First-principles data

Rb2HfCl2I4 [C2/m], -0.5% uniaxial strain along [100] by HSEsol -> average volume per atom 37 Å3/atom
MoZn [P2_1/m, monoclinic] by r²SCAN -> average volume per atom 15 Å3/atom
MnP-type ZrTe, P = 1 GPa by MACE-MPA-0 (machine-learned potential) -> average volume per atom 24 Å3/atom [observed: ZrTe (Pnma) at ambient pressure: volume = 24.20 Å³/atom (293 K, diffraction)]
Y2Al3Si [Pmm2, orthorhombic] by r²SCAN -> average volume per atom 21 Å3/atom
MnFe7 [Cmmm, orthorhombic] by MACE-MPA-0 (machine-learned potential) -> average volume per atom 12 Å3/atom
BaRh3Si2 [Imma, orthorhombic] by r²SCAN -> average volume per atom 17 Å3/atom
HfTiIr2 [Pmma, orthorhombic], (2,2) superlattice by SevenNet-l3i5 (machine-learned potential) -> average volume per atom 16 Å3/atom